Simulation summary

Rb2ZnSnTe4 [I-42m]; HSE06; theoretical band-gap energy: 1.6 eV
Fr2NaAmBr6 [Fm-3m]; HSE06; theoretical band-gap energy: 2.5 eV
Ga4AlSb5 [R3m]; r2SCAN+rVV10; theoretical band-gap energy: 0.6 eV [observed: Al0.2Ga0.8Sb (alloy, F-43m): band gap = 0.94 eV (300 K, cast ingot, p-type 8.6e17 to 2.8e18 cm-3, optical)]
LaScC [Pmmn]; r2SCAN+rVV10; theoretical band-gap energy: 0.0 eV
In6GaNAs6 [R3m]; HSE12; theoretical band-gap energy: 0.0 eV
In2Al3As4Bi [I-4m2]; B1WC; theoretical band-gap energy: 0.9 eV
SrPbPt2F12 [R-3m]; HSE06; theoretical band-gap energy: 4.3 eV
metacinnabar (mercuric sulfide); HSE06; theoretical band-gap energy: 0.4 eV [observed: HgS (F-43m): optical gap = 0.54 eV (film, absorption edge from transmission and reflection)]
Cs3KMg2F9 [P-3m1]; HSE06; theoretical band-gap energy: 0.0 eV
half-Heusler ScPdSb; LDA; theoretical band-gap energy: 0.3 eV [observed: band gap = 0.23 eV]
cobalt trichloride [R-3]; HSEsol; theoretical band-gap energy: 3.3 eV
H3SBr [R3m], uniaxial [1-100] strain of +3%; optB88-vdW; theoretical band-gap energy: 4.8 eV
SnCN2 [P63/mmc]; MGGAC; theoretical band-gap energy: 0.0 eV
Tl2PbGeS4 [P21/c]; HSE06; theoretical band-gap energy: 2.5 eV
Hf5RhRu4 [P4/mmm], (001)-plane biaxial strain: -1%; r2SCAN; theoretical band-gap energy: 0.0 eV
Ag2SeO3 [P21/c], no spin; r2SCAN+rVV10; theoretical band-gap energy: 2.2 eV [observed: Ag2SeO3 (P21/c): band gap = 3.72 eV (powder, diffuse reflectance)]
Al2GeO4 [Ama2]; GW (G₀W₀@r2SCAN); theoretical band-gap energy: 6.8 eV
YRh2Ir [R-3m]; HSE06; theoretical band-gap energy: 0.0 eV
SrAg2ZnF8 [P-1]; HSE06; theoretical band-gap energy: 2.9 eV
Cu2Si2O5 [Ccc2]; HSE06; theoretical band-gap energy: 3.5 eV
In3AlSb2As2 [P3m1]; optB86b-vdW; theoretical band-gap energy: 0.0 eV
Zr2TiS3H3I3 [Cm], at the lattice parameters of Zr2TiS3H3Br3; HSE06+D3(BJ); theoretical band-gap energy: 1.7 eV
C3H5AuClN [P21/m], under 2 GPa; HSE06+D3; theoretical band-gap energy: 4.4 eV
ZnCr2PaO8 [F222]; HSE06; theoretical band-gap energy: 2.1 eV
Nd2PmIn3Te6 [C2/m]; HSE06 (remark: 4f levels left out); theoretical band-gap energy: 0.1 eV
Rb17Sc3In16Hf2O40 [Pm]; HSE06; theoretical band-gap energy: 2.6 eV
SbTeSe [C2/m]; HSE06; theoretical band-gap energy: 0.8 eV
Co2PtGaGe [Amm2], at 6 GPa; MS-PBEl; theoretical band-gap energy: 0.0 eV
In4Se3S [Pm], 2D form, 2-layer; HSE06+D3; theoretical band-gap energy: 1.9 eV
KCuF6 [R-3m]; HSE06; theoretical band-gap energy: 2.6 eV
Ca15Mg6Sb4As2S12 [C2/m]; HSE06; theoretical band-gap energy: 1.4 eV
strontium hexafluorogermanate [R-3]; HSE06; theoretical band-gap energy: 8.8 eV